When Pd6CuAl2 [P4_2/mnm, no. 136] is calculated with DFT-r2SCAN, the field gradient Vzz (Cu) is 1.11 ×10²¹ V/m², the field gradient's asymmetry (Cu) is 0.64, the quadrupole coupling size (Cu) is 5.92 MHz, the highest NQR line (Cu) is 3.16 MHz, the field gradient Vzz (Al) is -0.53 ×10²¹ V/m² and the field gradient's asymmetry (Al) is 0.31. When Cr5Si3B [P6_3/mcm, no. 193] is calculated with DFT-r2SCAN, the mean Bader charge (Cr) is 0.58 e, the mean Bader charge (Si) is -0.68 e and the mean Bader charge (B) is -0.88 e. When Zn2VS4 [I-4, no. 82] is calculated with AM05, the net moment is 0.14 μB/atom. We ran r2SCAN+U on SrMnTeO6 [P312, no. 149] (T/K = 300) and found that its median free path (heat carriers) is 36 nm, its median speed (heat carriers) is 2.9 km/s and its median lifetime (heat carriers) is 13 ps. We ran r2SCAN+U on Fe19Si12O48 [P-1] and found that its energy above hull is 41 meV/atom and its density is 4.13 g/cm³. When BaScN3 [Pm-3m, no. 221] is calculated with DFT-HSE06, the density of states within about 0.4 eV of the Fermi level is 0.830 states/eV per atom and the highest zone-centre vibration of the computed cell is 554.5 cm⁻¹. When PO [Cmce, no. 64] is calculated with r2SCAN+rVV10, the energy of formation is -1.17 eV/atom. When YRh2Ga3 [Cmcm, no. 63] is calculated with DFT-r2SCAN, the nearest neighbours (Rh–Ga) is 2.46 Å and the nearest neighbours (Y–Ga) is 2.98 Å. We ran r2SCAN+rVV10 on Cs2NpO2S2 [C2/m, no. 12] and found that its quadrupole coupling size (O) is 1.32 MHz, its highest NQR line (O) is 0.386 MHz, its field gradient Vzz (S) is -5.92 ×10²¹ V/m², its field gradient's asymmetry (S) is 0.04, its quadrupole coupling size (S) is 9.94 MHz and its highest NQR line (S) is 4.97 MHz. When Hf3ZrN4 [P-6m2, no. 187] is calculated with DFT-r2SCAN, the mean surface energy of the equilibrium shape is 2.20 J/m², the flatness of the equilibrium shape is 1, the elongation of the equilibrium shape is 1.24, the sphericity of the equilibrium shape is 0.94 and the formation energy of a 5 nm particle is -1.736 eV per atom. When Bi substituting for Se in CsCuCdSe2 [Cmme] (1 in 12) is calculated with PBEsol+D3, the calculated widest gap near the Fermi level is 1.065 eV and the calculated gap between filled and empty levels is 0.000 eV. When conduction electrons in K3SiTe3 [C2/m, no. 12] is calculated with r2SCAN + SOC, the Seebeck coefficient at 300 K (doping 1e+18 per cm³) is -489 μV/K, the Seebeck coefficient at 300 K (doping 1e+19 per cm³) is -294 μV/K, the Seebeck coefficient at 300 K (doping 1e+20 per cm³) is -125 μV/K and the Seebeck coefficient at 300 K (doping 1e+21 per cm³) is -31 μV/K. We ran r2SCAN+rVV10 on B2 CoSi and found that its density of states within about 0.4 eV of the Fermi level is 0.492 states/eV per atom, its spin polarisation near the Fermi level is -64.37 % and its largest spin moment on one atom is 0.961 μB. We ran r2SCAN+U on NaPu2F7 [R-3m, no. 166] and found that its field gradient Vzz (Na) is 0.39 ×10²¹ V/m², its field gradient's asymmetry (Na) is 0.00, its quadrupole coupling size (Na) is 0.984 MHz and its highest NQR line (Na) is 0.492 MHz. When Cs2SrAs2O6 [R-3m, no. 166] is calculated with DFT-r2SCAN, the electron mass (in the ab plane) is 0.74 m_e and the electron mass (along c) is 0.91 m_e. When TaV5C3 [C2/m, no. 12] is calculated with DFT-r2SCAN, the states at the Fermi level per eV per atom of its element (Ta 5d) is 0.45, the states at the Fermi level per eV per atom of its element (V 3d) is 1.00 and the states at the Fermi level per eV per atom of its element (C 2p) is 0.062. When CaZnIn4 [Cmcm] is calculated with DFT-r2SCAN, the permittivity at 633 nm (ε1) is -22 and the permittivity at 633 nm (ε2) is 26. When Zn2AuAlTe4 [I-42m, no. 121] is calculated with r2SCAN+rVV10, the net moment is 0.00 μB/atom. We ran r2SCAN+rVV10 on La3P [Pnma, no. 62] and found that its electrons per atom (filled shells, La 5d) is 2.3, its band centre from the Fermi level (filled shells, La 5d) is -1.40 eV, its electrons per atom (filled shells, La 4f) is 0.1, its band centre from the Fermi level (filled shells, La 4f) is -1.24 eV, its electrons per atom (filled shells, P 3p) is 3.7 and its band centre from the Fermi level (filled shells, P 3p) is -2.86 eV. When BaCa2Cu2Ge2 [R-3m, no. 166] is calculated with DFT-r2SCAN, the unscreened plasma energy of free electrons is 1.73 eV, the least unscreened plasma energy over polarisations is 1.54 eV, the lowest plasmon is 11.67 eV, the sunlight absorbed by an opaque piece is 59 %, the daylight through a 10 nm film is 26 % and the width of hyperbolic range is 0.00 eV. We ran DFT-PBEsol on CuYS2 [Pnma, no. 62] and found that its volume is 19.5 Å³/atom. In the lab, it shows a volume of 21.06 Å³/atom (diffraction). When PdNi2Ga [P4/mmm, no. 123] is calculated with PBEsol+DMFT, the largest lasting moment of a d shell in the paramagnet is 0.265 μB, the largest instantaneous moment of a d shell is 1.020 μB and the mass enhancement of the quasiparticles is 1.984. We ran DFT-r2SCAN on As2Te2O9 [Cc, no. 9] and found that its strongest Raman line is 428 cm-1, its strongest Raman line percent of area is 12, its strongest Raman line efficiency is 140 ×10⁻⁹ per cm per sr, its total Raman efficiency is 1200 ×10⁻⁹ per cm per sr and its mean electronic permittivity is 3.96. When Mg2CuAuSb2 [Pm, no. 6] is calculated with DFT-r2SCAN, the electrons per atom (filled shells, Sb 5p) is 4.3 and the band centre from the Fermi level (filled shells, Sb 5p) is -3.81 eV. We ran r2SCAN+SOC on the Ta2Nb2CN3(11-20) surface [P-3m1, no. 164] (4.6 Å thick film) and found that its work function is 4.08 eV. When Zr4ZnC2 [Cmcm, no. 63] is calculated with DFT-r2SCAN, the colour CIELAB (L*) is 70, the colour CIELAB (a*) is -1, the colour CIELAB (b*) is 2 and the colour CIELAB (C*) is 2. We ran SG4 on GaAl6P2As5 [Imm2, no. 44] (remark: doubtful: it includes the strain energy of another functional's geometry) and found that its energy of formation is -0.38 eV/atom. When HfWAl6 [P4/mmm, no. 123] is calculated with DFT-r2SCAN, the reflectance (450 nm) is 57 %, the reflectance (550 nm) is 50 %, the reflectance (633 nm) is 52 % and the reflectance (650 nm) is 53 %. When the TbMg(110)/LiO(11-20) interface is calculated with r2SCAN+rVV10, the shortest distance across is 1.93 Å and the interface dipole is 1.37 eV. When SnS2 [Fd-3m] is calculated with DFT-r2SCAN, the electronic permittivity by r2SCAN is 6.45. As measured, SnS2 (P-3m1) has an electronic permittivity of 5.7 (along c). We ran DFT-r2SCAN on YScCF2 [P3m1, no. 156] (remark: signs depend on the cell's orientation) and found that its electrons' part of the Pockels coefficient (r22) is -1.26 pm/V, its electrons' part of the Pockels coefficient (r33) is -1.38 pm/V, its electrons' part of the Pockels coefficient (r51) is 0.03 pm/V and its electrons' part of the Pockels coefficient (r13) is 0.02 pm/V. When ErH2 on ZnO(000-1) is calculated with DFT-r2SCAN, the interface energy is -5.98 J/m².